DFT results

Sr6CaMg in I4/mmm
functional: DFT-r2SCAN
net spin moment: 0.21 μB per atom

Ag2Cu3F8 in P-1
functional: r2SCAN+U
magnetisation μ0M: 0.20 T

Zr3Sn in Cmcm, on the lattice of Ti3Sn
functional: DFT-HSE06
lowest zone-centre optic mode frequency (negative when imaginary): 107.8 cm^-1

CaZrNi10 in Pmmm
functional: DFT-r2SCAN
principal EFG component Vzz at the Ca site: 2.52 ×10²¹ V/m²
asymmetry parameter η of the Ca EFG tensor: 0.00
magnitude of CQ(Ca): 2.49 MHz
maximum calcium nuclear quadrupole resonance (NQR) frequency: 0.533 MHz
principal EFG component Vzz at the Zr site: 9.16 ×10²¹ V/m²
asymmetry parameter η of the Zr EFG tensor: 0.12

Ag2HgSiSe2S2 in C2
functional: DFT-r2SCAN
Kurtz–Perry effective second-harmonic generation coefficient dKP: 61.1 pm/V
d_max for E(2ω) ∥ E(ω): 98.8 pm/V
Miller's delta: 0.207 pm/V

Pnma GdGaO3(001) on F-43m BP(110)
functional: r2SCAN+rVV10
work of separation: 2.41 J/m^2
shortest film–substrate distance: 1.44 Å
interface dipole (ID): -2.26 eV

ReOsGaSi2 in I4mm
functional: DFT-r2SCAN
mass density: 12.47 g/cm³
E_coh: 5.87 eV per atom
N(EF): 0.059 per eV per atom

LiMnIn2Br5 in Cmc21
functional: DFT-HSE06
computed energy band gap: 2.31 eV

TiMo2RuN2 in Imm2
functional: DFT-PBEsol
formation energy from the elements: -0.58 eV per atom

Sr3Al2HfO8 in P-3m1
functional: DFT-r2SCAN
elastic modulus c11: 208 GPa
elastic modulus c12: 74.7 GPa
elastic modulus c13: 53.0 GPa
elastic modulus c33: 266 GPa
elastic modulus c44: 48.1 GPa
elastic modulus c14: -1.4 GPa

Zr2Al3 (100) surface in Fdd2, 7.2 Å film
functional: N12
computed energy band gap: 0.00 eV

Pd6Ag3Ge in P21/m
functional: DFT-r2SCAN
4d orbital population per Pd atom (occupied states): 9.4
occupied Pd 4d band centre relative to EF: -2.48 eV
4d orbital population per Ag atom (occupied states): 9.8
occupied Ag 4d band centre relative to EF: -4.25 eV
4s orbital population per Ge atom (occupied states): 1.4
occupied Ge 4s band centre relative to EF: -9.34 eV

Na2ZnSi2O6 in Fdd2
functional: the RPA on the volume (on PBEsol's orbitals)
equilibrium volume V0 within the random phase approximation (RPA): 12.89 Å³ per atom
experiment: volume 12.87 Å³/atom (diffraction)

C18H18N8NiO2 in P-1
functional: r2SCAN+rVV10
net spin moment: 0.04 μB per atom

RuPtP in F-43m
functional: DFT-r2SCAN
modulus of rigidity (G): 97.3 GPa
modulus of elasticity in tension: 259 GPa
Poisson's ratio σ: 0.33
mass density: 12.6 g/cm³
bulk modulus under hydrostatic loading: 255 GPa
A^U: 2.3

Na3Tm2InSe6 in C2/m, Zr on Tm's site, in the growth that favours it most
functional: r2SCAN+rVV10 with HSE06 band edges
remark: further charges may be stable
defect formation energy E^f for a mid-gap Fermi level: -0.35 eV